DFT results

compound  symmetry  system  theory  remark  result  measured
Sn4IrRhBa2  Amm2, orthorhombic  -  r2SCAN  -  5p orbital population per Ba atom (occupied states) 6.0; EF-referenced center of mass of the occupied Ba 5p partial DOS -13.86 eV; 4d orbital population per Rh atom (occupied states) 8.6; EF-referenced center of mass of the occupied Rh 4d partial DOS -2.21 eV; 5d orbital population per Ir atom (occupied states) 8.3; EF-referenced center of mass of the occupied Ir 5d partial DOS -2.38 eV  -
RhNaCl4  C2/c, monoclinic  -  r2SCAN+rVV10 shifted to the HSE06 gap  -  refractive index n for 589 nm light polarised nearly normal to the b–c plane 1.99; b-axis refractive index at 589 nm 2.05; n(589 nm) at 5° from c 2.13  -
cubic ReO3  Pm-3m, cubic  uniaxial ε_[111] = +1.5%, ε⊥ = 0  LDA (VWN)  -  DOS within ~0.2 eV of EF 0.223 states/eV per atom; average Fermi velocity 8.589 10⁵ m/s  -
FeBiBa2Se5  Pnma, orthorhombic  -  r2SCAN+rVV10  -  average net Bader charge per Ba atom 1.47 e; average net Bader charge per Bi atom 1.12 e; average net Bader charge per Fe atom 0.98 e; average net Bader charge per Se atom -1.01 e  -
Pm-3m SrTiO3(110) on Fm-3m Mg2Sn(110)  -  -  r2SCAN+rVV10 with HSE06 band edges  -  valence band step from Mg2Sn to SrTiO3 -3.48 eV; conduction band step from Mg2Sn to SrTiO3 -0.183 eV  -
amorphous Sc2O3  -  interstitial C, mean over sites  HSE06  this method failed its lab check; a learned potential made the glass  effective U for charge state +3 -1.48 eV; effective U for charge state +2 1.49 eV; effective U for charge state +1 -0.20 eV; effective U for charge state 0 -0.06 eV; effective U for charge state -1 0.28 eV; effective U for charge state -2 0.76 eV  -
sanguite (CuKCl3)  -  -  r2SCAN+rVV10  -  convex hull distance ΔE_hull 22 meV atom⁻¹; cohesive energy 3.20 eV/atom; crystal density 2.85 g cm⁻³  density = 2.86 g/cm³ (monoclinic)
hexagonal La2O2S  -  -  r2SCAN  -  specific heat capacity at 300 K 0.328 J/(g K)  -
Sc2PtAuGe2  P3m1  -  r2SCAN  -  theoretical band gap 0.0 eV  -
Pr3NbO4Cl6  P63/m  -  r2SCAN  -  conduction-band density-of-states effective mass 4.2 m0; 300 K effective density of conduction-band states NC 2.1e+20 cm^-3; energy separation between the two lowest conduction bands 0.00 eV; hole effective mass 4.2 m0; valence-band density-of-states effective mass 5.6 m0; valence-band effective DOS at 300 K 3.4e+20 cm^-3  -
CrYF7  P2_1/c, monoclinic  -  r2SCAN+U  -  magnetization 0.19 T  -
In2Rh3Mn  Cmmm, orthorhombic  -  r2SCAN  -  5p orbital population per In atom (occupied states) 2.1; EF-referenced center of mass of the occupied In 5p partial DOS -3.89 eV  -
C2H12F5N6Sb  C2/m  -  r2SCAN+rVV10  -  average volume per atom 10 Å³/atom  volume = 10.76 Å³/atom (295 K, diffraction)
Er2Cs3Br9  R-3c, rhombohedral  -  HSE06  4f levels left out  theoretical band gap 5.3 eV  -
Ga2AlLaO6  R-3, rhombohedral  -  AM05  -  formation enthalpy -2.6 eV/atom  -
Ti3Ga5  Pmmm  -  r2SCAN  -  theoretical band gap 0.0 eV  -